Formula	Space group	Case	observed	Theory	Remark	Result
Pb2Bi2Te4S	P-3m1	-	-	HSE06+D3	-	calculated band gap 0.7 eV
Ag$_{2}$BaIn$_{4}$Pt	R$\bar{3}$m	-	-	r²SCAN	-	reflectance (450 nm) 58 %; reflectance (550 nm) 62 %; reflectance (633 nm) 64 %; reflectance (650 nm) 63 %
BaBe$_{4}$Mg	P6/mmm	spin-unpolarized	-	r²SCAN	-	density 3.08 g/cm³; cohesive energy 2.86 eV/atom; states at Fermi level 0.43 per eV per atom
CuNbSe$_{2}$	P6$_{3}$mc	-	-	r²SCAN	-	bulk modulus 106 GPa
GeSe$_{6}$Sn$_{5}$	C2/m	-	-	SCAN+rVV10	doubtful: it includes the strain energy of another functional's geometry	formation energy -0.3 eV/atom
ClNdPd	P$\bar{3}$m1	-	-	HSE06	4f levels left out	calculated least direct gap 1.19 eV
V5PdPt4	P4/mmm	-	-	r²SCAN	-	nearest neighbours (Pd–Pd) 2.71 Å; nearest neighbours (Pt–Pt) 2.71 Å; nearest neighbours (V–V) 2.71 Å
O$_{5}$SnSrV	C2/c	-	-	r2SCAN+U	-	mean Bader charge (Sr) 1.66 e; mean Bader charge (Sn) 2.59 e; mean Bader charge (V) 2.11 e; mean Bader charge (O) -1.27 e
Co$_{2}$Ge$_{4}$Sm$_{3}$	C2/m	-	-	r²SCAN	-	volume 20 Å³/atom
Au$_{12}$Ga$_{2}$In$_{5}$	C2/m	-	-	r²SCAN	-	states at the Fermi level 0.25 per eV per atom
Sc2CoAgGa4	Amm2	-	-	r²SCAN	-	shear modulus 54.3 GPa; Young's modulus 139 GPa; Poisson ratio 0.28; density 6.76 g/cm³; hydrostatic bulk modulus 105 GPa; universal anisotropy index 0.98
C14H8CdN4O4	P21/c	-	-	r2SCAN+rVV10	-	energy above hull 215 meV/atom; cohesive energy 5.36 eV/atom; density 2.18 g/cm³
Al$_{2}$AsCuSe$_{2}$	I$\bar{4}$m2	holes in the valence band	-	HSE06 + SOC	-	highest power factor over relaxation time (300 K) 11 ×10¹⁰ W/(m K² s); highest power factor over relaxation time (600 K) 34 ×10¹⁰ W/(m K² s); highest power factor over relaxation time (900 K) 58 ×10¹⁰ W/(m K² s)
Mg$_{4}$N$_{4}$Zr	P$\bar{1}$	Al$_{Zr}$	-	r2SCAN with HSE06 band edges	-	unpaired electrons (charge +2) 1; unpaired electrons (charge +1) 0.00; unpaired electrons (charge 0) 1; unpaired electrons (charge -1) 0.00
NbP$_{2}$Ta	Pc	-	-	PBEsol+DMFT	-	largest lasting moment of a d shell in the paramagnet 0.012 μB; largest instantaneous moment of a d shell 1.712 μB; mass enhancement of the quasiparticles 1.040
H$_{8}$Pu$_{2}$Sr	C2/m	-	-	r²SCAN	-	electrons per atom (filled shells, Pu 6d) 2.2; band centre from the valence band top (filled shells, Pu 6d) -3.74 eV; electrons per atom (filled shells, Pu 5f) 5.3; band centre from the valence band top (filled shells, Pu 5f) -0.77 eV; electrons per atom (filled shells, H 1s) 1.1; band centre from the valence band top (filled shells, H 1s) -3.61 eV
Li$_{4}$NbO$_{12}$Ta$_{3}$	R3	V$_{O}$, 9b site (0.05, 0.34, 0.61), under growth conditions most favorable to the defect	-	r2SCAN with HSE06 band edges	further charges may be stable	formation energy with Fermi level at valence band top (charge +2) -5.43 eV; formation energy with Fermi level at valence band top (charge +1) -1.38 eV; formation energy with Fermi level at valence band top (charge 0) 3.04 eV
α-elemental nitrogen	Pa$\bar{3}$	starting from the P213 structure	N2 (Pa-3): optical gap 8.5 eV (film, 6 K, VUV absorption)	LDA	-	calculated band gap 6.6 eV
Ir$_{4}$Ta$_{3}$Zn	P4/mmm	-	-	r²SCAN	-	plasma frequency 6.62 eV; rms Fermi velocity 5.89 ×10⁵ m/s; resistivity times mean free path 7.36 ×10⁻¹⁶ Ω m²; lowest plasma frequency 5.79 eV; highest plasma frequency 7.00 eV; resistivity times mean free path along best axis 6.41 ×10⁻¹⁶ Ω m²
Cu2ZnSnSe4	I-42m	O substituting for Se, 1 in 16	-	r2SCAN+rVV10	-	substitution energy -0.5 eV
Rb2AgNbS4	Fddd	(010) surface, ending in 2 S over Rb2AgNb, from the bulk band edges	-	HSE06	-	surface ionization energy 6.0 eV
KPbSb	P6$_{3}$mc	-	-	AM05	-	formation energy -0.3 eV/atom
GePb$_{3}$Sc$_{4}$	Cm	-	-	PET-OMAD-S (machine-learned potential)	-	transverse speed of sound in a polycrystal 1.879 km/s; elastic Debye temperature 220.2 K
P63/mmc Ti2AlN(0001) on P-3m1 CaMg2As2(10-11), fit 2	-	-	-	r2SCAN+rVV10	-	shortest distance across 2.50 Å; interface dipole 2.50 eV